Calculated properties

[OFR2] Ge1 I1 La1 Zn1 (space group #166): computed band-gap energy = 0.63 eV
[RPA+ on r2SCAN's orbitals] InGaAs2, W migration by the interstitial mechanism, ordered zinc-blende, charge +2, unpaired electrons: 2 (remark: The search reached its limit of time before it had tried every likely hop, so a lower path is likelier than usual; If the spin changes on the way, to 4 unpaired electrons, the barrier in HSE06 could be as low as 0.90 eV): E_mig (within the (0 0 1) plane) = 1.15 eV
[DFT (r2SCAN)] As1 O8 S2 Tl1 (space group #148): ab-plane effective electron mass = 3.3 m_0, me* along c = 2.2 m_0
[r2SCAN shifted to the HSE06 gap] Li6Y(BO3)3 (space group P21/c): principal refractive index at 589 nm (axis inclined 24° to c) = 1.59, refractive index at 589 nm for light polarized along b = 1.65, principal refractive index at 589 nm (39° from a) = 1.65
[DFT (r2SCAN)] Ca3PdIn3Ge2 (calcium palladium indium germanide) (space group #189): shear modulus = 42.0 GPa, E-modulus = 103 GPa, Poisson's ratio = 0.22, density = 5.75 g cm⁻³, bulk modulus (K) = 62.0 GPa, elastic anisotropy index Aᵁ = 0.25
[WC] Ca2CdTe2S (space group Immm), on the lattice of Ca2MgTe2S: computed direct band gap = 1.513 eV
[r2SCAN+U] As4 Fe3 H2 K1 O16 (space group #15): mean Bader effective charge QB of K = 0.90 e, mean Bader effective charge QB of Fe = 2.01 e, mean Bader effective charge QB of H = 0.65 e, mean Bader effective charge QB of As = 2.84 e, mean Bader effective charge QB of O = -1.23 e
[DFT (r2SCAN)] Co-Ni-Pt compound Co3Ni2Pt4 (space group #12): formation enthalpy = -0.12 eV/atom
[vdW-DF] Cs2 Mo1 O2 S2 (space group #15): volume = 29.7 Å³ per atom
[r2SCAN+rVV10] CsCuSeBr6 (space group C2): effective mass of holes in the b direction = 8.4 m_0, effective hole mass 19° away from the [10−1] direction = 18 m_0
[rVV10] KPN2 (space group Fd-3m) (remark: without LO-TO splitting): highest Γ-point phonon frequency = 1280 1/cm
[vdW-DF3-opt2] rock-salt europium sulfide (space group #225): polycrystalline shear modulus G = 42.8 GPa, aggregate Young's modulus = 104 GPa, aggregate Poisson's ratio = 0.208, C11 = 159 GPa, C12 = 8.9 GPa, C13 = 8.9 GPa [experimental value: C11 = 130 GPa (ultrasonic velocity), C12 = 11 GPa (cubic, 77 K)]
[DFT (r2SCAN)] CaIrSb (space group Pnma): Drude plasma frequency = 3.75 eV, rms electron group velocity at EF = 4.98 ×10⁵ m/s, ρ0 × λ = 18.5 ×10⁻¹⁶ Ω m², minimum plasma frequency = 3.07 eV, largest principal value of ωp = 4.46 eV, resistivity scaling figure of merit ρλ for the best axis = 13.6 ×10⁻¹⁶ Ω m²
[r2SCAN+U] Ca2ZrVO6 (space group C2/m): electric field gradient (EFG) Vzz at calcium nuclei = -2.08 ×10²¹ V/m², Ca-site field-gradient asymmetry parameter = 0.33, Ca quadrupolar coupling constant CQ (absolute value) = 2.05 MHz, position of the highest-frequency peak in the calcium NQR spectrum = 0.435 MHz, electric field gradient (EFG) Vzz at zirconium nuclei = 4.91 ×10²¹ V/m², Zr-site field-gradient asymmetry parameter = 0.72
[DFT (PBEsol)] BaSrSn2Se6 (space group Amm2): DOS within ~0.2 eV of EF = 0.247 states/eV per atom
[r2SCAN+SOC] CsCaHfF7 (space group Cmcm): spin splitting of the valence band = 0.00 meV, linear-in-k valence-band spin-splitting parameter = 0.00 eV Å, SOC-induced conduction-band spin splitting = 0.00 meV, spin-splitting coefficient α for conduction electrons = 0.00 eV Å
[DFT (r2SCAN)] 21R-silicon carbide: stiffness matrix element C11 = 523 GPa, stiffness matrix element C12 = 110 GPa, stiffness matrix element C13 = 51.9 GPa, stiffness matrix element C33 = 575 GPa, stiffness matrix element C44 = 175 GPa, stiffness matrix element C14 = 7.9 GPa
[HISS+SOC] Zr3PdNiCuAl3 (space group P-6): computed band-gap energy = 0.00 eV
[r2SCAN+rVV10] C7H7N3O6 (space group #2): mean Bader effective charge QB of C = 0.79 e, mean Bader effective charge QB of H = 0.40 e, mean Bader effective charge QB of O = -1.00 e, mean Bader effective charge QB of N = -0.78 e
[r2SCAN+rVV10] non-crystalline Ge28Si38Te34 (at.%) (remark: a learned potential made the glass): density = 4.449 g cm⁻³, E-modulus = 45.511 GPa, mean coordination number ⟨r⟩ = 3.333, average nearest-neighbor bond length = 2.500 Å, formation energy per atom (E_form) = 0.112 eV/atom
[DFT (r2SCAN)] Ta4FeRu3 (space group I4/mmm): magnetic moment at the Fe site = 2.15 μB
[r2SCAN+U] AcNiOsO6 (space group P312): E above hull = 24 meV atom⁻¹, density = 7.67 g cm⁻³, formation energy with SOC = -1.950 eV/atom
[hybrid DFT (HSE06)] Cl1 F3 H2 Na2 (space group #6), under biaxial strain of +4.5% in the (001) plane: volume = 16.0 Å³ per atom
[HISS] As1 Bi3 Se6 (space group #160), under biaxial strain of +2% in the (0001) plane: computed direct band gap = 0.555 eV